First-principles data

Formula & Space group & Case & Theory & Result & lab value \\
\hline
orthorhombic Cd2ZnSnF8 & Cmmm & - & DFT-r2SCAN & nearest neighbours (Zn–F) 2.04 Å; nearest neighbours (Cd–F) 2.22 Å; nearest neighbours (Sn–F) 2.30 Å & - \\
trigonal Ba3SrNb2O9 & P-3m1 & - & DFT-r2SCAN & volume 16 Å³/atom & Ba3SrNb2O9 (P63/mmc): volume = 16.33 Å³/atom (diffraction) \\
orthorhombic ordered In0.5Al0.5N & Pna21 & carbon-for-nitrogen substitution (C_{N}), Wyckoff position 4a (0.1, 0.15, 0.41) & r2SCAN with HSE06 band edges & unpaired electrons (charge +1) 2; unpaired electrons (charge 0) 1; unpaired electrons (charge -1) 0.00 & - \\
orthorhombic TiNb2Mo3 & Cmm2 & +2.4% biaxial strain parallel to (100) & DFT-HSE06 & density of states within about 0.2 eV of the Fermi level 0.803 states/eV per atom; energy relative to the unstrained cell 20.93 meV/atom; mean in-plane stress, positive in tension 8.218 GPa & - \\